Computed values

When NaLi3Mo6Se6S2 (space group R3, rhombohedral) is calculated with r²SCAN+rVV10, the volume per atom is 18.6 Å^3/atom.

We ran r²SCAN+D3(BJ)-ATM on SbScSeSTe (space group Cm, monoclinic) and found that its volume per atom is 27.2 Å^3/atom.

When BaCF (space group C2/m, monoclinic) is calculated with r2SCAN, the volume per atom is 21.5 Å^3/atom.

We ran r2SCAN on Ba3Au4Zn7 (space group C2/m, monoclinic) and found that its volume per atom is 22.6 Å^3/atom.

As measured, Na2Te4O9 (Pccn) has a volume of 15.48 Å³/atom (298 K, diffraction). We ran r2SCAN on disodium tetratellurite (space group P-1, triclinic) and found that its volume per atom is 15.6 Å^3/atom.

When Sc4Mg3Al (space group P4/mmm, tetragonal) is calculated with r2SCAN, the volume per atom is 22.2 Å^3/atom.

Experimentally, unstrained Nb12O29 (C2/m) has a volume of 13.96 Å³/atom (diffraction). We ran r2SCAN on m-Nb12O29 (-0.8% biaxial strain in the (100) plane) and found that its volume per atom is 13.9 Å^3/atom.

We ran r2SCAN on K3Ag3Bi2 (space group R-3m, rhombohedral) and found that its volume per atom is 32.1 Å^3/atom.

When Cu2As2SeS (space group Pmc21) (1 + 1 superlattice) is calculated with r2SCAN, the volume per atom is 20.3 Å^3/atom.

We ran HSE06 on SrLa2Re4O12 (space group R3) and found that its volume per atom is 13.4 Å^3/atom.

When Ti2WAl3 (space group P2/m, monoclinic) is calculated with HSE06, the volume per atom is 15.6 Å^3/atom.

When C11H17Cl3O4 (space group P21) is calculated with r²SCAN+rVV10, the volume per atom is 9.6 Å^3/atom.